* Cr4HfTi (F-43m): r²SCAN (remark: without LO-TO splitting) highest phonon wavenumber at q = 0 (without LO–TO splitting) 377 1/cm
* As2Ga4NSb (I-42m): r²SCAN (remark: without LO-TO splitting) highest phonon wavenumber at q = 0 (without LO–TO splitting) 523 1/cm
* Mg2SrWO6 (C2/m): PBEsol (remark: without LO-TO splitting) highest phonon wavenumber at q = 0 (without LO–TO splitting) 843 1/cm
* Ag6Au2Sb (Immm): PBEsol (remark: without LO-TO splitting) highest phonon wavenumber at q = 0 (without LO–TO splitting) 160 1/cm
* CoGaZr (P-62m): r²SCAN (remark: without LO-TO splitting) highest phonon wavenumber at q = 0 (without LO–TO splitting) 240 1/cm
* DyAgSe2 (I41md): r²SCANh (remark: without LO-TO splitting) highest phonon wavenumber at q = 0 (without LO–TO splitting) 186 1/cm
* AuCuIn4 (P4/mmm): MACE-MPA-0 (machine-learned potential) (remark: without LO-TO splitting) highest phonon wavenumber at q = 0 (without LO–TO splitting) 136 1/cm
* AlIn2NSb2 (P3m1): PBEsol (remark: without LO-TO splitting) highest phonon wavenumber at q = 0 (without LO–TO splitting) 667 1/cm
* Sc3GaAlN5 (R3m), -1.5% uniaxial strain along [0001]: r²SCAN (remark: without LO-TO splitting) highest phonon wavenumber at q = 0 (without LO–TO splitting) 791 1/cm
* GaIn2N6Sc3 (P3m1): PET-OMat-S (machine-learned potential) (remark: without LO-TO splitting) highest phonon wavenumber at q = 0 (without LO–TO splitting) 635 1/cm
* Br8MgPb2Zn (C2/m), -1.5% [010] uniaxial strain: r²SCAN+D3(BJ) (remark: without LO-TO splitting) highest phonon wavenumber at q = 0 (without LO–TO splitting) 228 1/cm
* α-aluminum arsenate, (0001) in-plane biaxial strain of +0.75%: PET-OMat-S (machine-learned potential) (remark: without LO-TO splitting) highest phonon wavenumber at q = 0 (without LO–TO splitting) 987 1/cm
* CuV3 (Cmmm): PBEsol (remark: without LO-TO splitting) highest phonon wavenumber at q = 0 (without LO–TO splitting) 284 1/cm
* iron palladium (FePd) (I41/amd), (001) in-plane biaxial strain of -0.5%: PET-OMat-S (machine-learned potential) (remark: without LO-TO splitting) highest phonon wavenumber at q = 0 (without LO–TO splitting) 218 1/cm
* InIr3 (I4/mmm): PET-OMAD-S (machine-learned potential) (remark: without LO-TO splitting) highest phonon wavenumber at q = 0 (without LO–TO splitting) 217 1/cm
* AuCuF6 (R-3), sheared by +3% between the [0001] and [11-20] axes: PET-MAD-S 1.6 (machine-learned potential) (remark: without LO-TO splitting) highest phonon wavenumber at q = 0 (without LO–TO splitting) 554 1/cm
* GeO8Ti2Zr (I-4): MACE-MPA-0 (machine-learned potential) (remark: without LO-TO splitting) highest phonon wavenumber at q = 0 (without LO–TO splitting) 714 1/cm
* iron antimonate (FeSbO4) (I41md): r²SCAN+U (remark: without LO-TO splitting) highest phonon wavenumber at q = 0 (without LO–TO splitting) 773 1/cm
* HfNV2 (P4/nmm), fixed HfTa2N cell: PBEsol (remark: without LO-TO splitting) highest phonon wavenumber at q = 0 (without LO–TO splitting) 436 1/cm
* CaF4Fe (I4/mcm): r²SCAN+U (remark: has imaginary modes; without LO-TO splitting) highest phonon wavenumber at q = 0 (without LO–TO splitting) 467 1/cm
* AlAu2InS2Se2 (P1): HISS (remark: without LO-TO splitting) highest phonon wavenumber at q = 0 (without LO–TO splitting) 426 1/cm
* MgPb5SSe5 (P2/m), (001) in-plane biaxial strain of +4.5%: PET-OMat-S (machine-learned potential) (remark: without LO-TO splitting) highest phonon wavenumber at q = 0 (without LO–TO splitting) 188 1/cm
* BeS5Se3Zn7 (P3m1): r²SCAN (remark: without LO-TO splitting) highest phonon wavenumber at q = 0 (without LO–TO splitting) 588 1/cm
* O11Sr3Te4 (P-1): r²SCAN (remark: without LO-TO splitting) highest phonon wavenumber at q = 0 (without LO–TO splitting) 786 1/cm
* MoNbTa2 (F-43m): HSE06 (remark: without LO-TO splitting) highest phonon wavenumber at q = 0 (without LO–TO splitting) 217 1/cm
* GeSi (R-3m), (11-20) in-plane biaxial strain of +3%: PBEsol (remark: without LO-TO splitting) highest phonon wavenumber at q = 0 (without LO–TO splitting) 462 1/cm; vs measured: Si0.5Ge0.5 (diamond-type random alloy, Fd-3m): highest zone-centre phonon = 490 cm⁻¹ (film, 300 K, Raman scattering)
* InGa2F9 (P321): r²SCAN (remark: without LO-TO splitting) highest phonon wavenumber at q = 0 (without LO–TO splitting) 650 1/cm
* Al2Rb4S5 (Pna21): r²SCAN+rVV10 (remark: without LO-TO splitting) highest phonon wavenumber at q = 0 (without LO–TO splitting) 510 1/cm
* Ca2AlF8 (C2/m): r²SCAN (remark: without LO-TO splitting) highest phonon wavenumber at q = 0 (without LO–TO splitting) 624 1/cm
* In2O6VZn (P1): r²SCAN+U (remark: without LO-TO splitting) highest phonon wavenumber at q = 0 (without LO–TO splitting) 712 1/cm
* Ag10CoNi (I4/mmm): PET-OMat-S (machine-learned potential) (remark: without LO-TO splitting) highest phonon wavenumber at q = 0 (without LO–TO splitting) 196 1/cm
* CaOTeZn (P63mc): PBEsol (remark: without LO-TO splitting) highest phonon wavenumber at q = 0 (without LO–TO splitting) 570 1/cm